Computed values

Calculations on SrPtGa$_3$ in Cmcm, orthorhombic with r2SCAN yield an average volume per atom of 20.1 A^3/atom.
Calculations on K3NiGe5 in R32 with r2SCAN yield an average volume per atom of 26.7 A^3/atom.
With r2SCAN+rVV10, we obtain for LiAsTe2 in C2/c an average volume per atom of 26.5 A^3/atom.
Calculations on KBaP in F-43m, cubic with r2SCAN+rVV10 yield an average volume per atom of 36.5 A^3/atom.
With Stillinger-Weber (force field), we obtain for cubic HgTe in F-43m, cubic (at 8 GPa) an average volume per atom of 28.9 A^3/atom. In experiments on HgTe (F-43m) at ambient pressure, the volume is 33.85 Å³/atom (diffraction).
Calculations on Heusler ScPd$_2$Al with PBEsol yield an average volume per atom of 15.7 A^3/atom.
Calculations on B$_3$N$_2$As in I-4m2, tetragonal with PBEsol yield an average volume per atom of 8.1 A^3/atom.
Calculations on CsCl-type LuAu with PET-MAD-S 1.6 (machine-learned potential) yield an average volume per atom of 21.3 A^3/atom. Experimentally, it has a volume of 21.35 Å³/atom (diffraction).